We ran r2SCAN0 on C15 CaAl2 in Fd-3m and found that its average volume per atom is 21.3 Å³/atom. As measured, CaAl2 (Fd-3m) has a volume of 21.49 Å³/atom (diffraction). We ran r2SCAN meta-GGA on Nb3WMn4 in Pmmm and found that its abs. cross section per particle volume (small sphere in water, 400–700 nm) is 7.2 μm²/μm³ and its abs. cross section per particle volume (small sphere in water, 700–1350 nm) is 2.5 μm²/μm³.